compound & symmetry & theory & atomic volume [Å³ per atom] & experiment \\
\hline
Cu3Au-type TiPt3 & - & optB88-vdW & 15.4 & volume 14.80 Å³/atom (diffraction) \\
CoPt3Ge4 & Pm, monoclinic & r²SCAN & 15.6 & - \\
WMoSe2S2 & P-6m2, hexagonal & HSE06+D3 & 17.7 & - \\
SrCaY4O8 & F-43m, cubic & GGA-PBEsol & 16.0 & - \\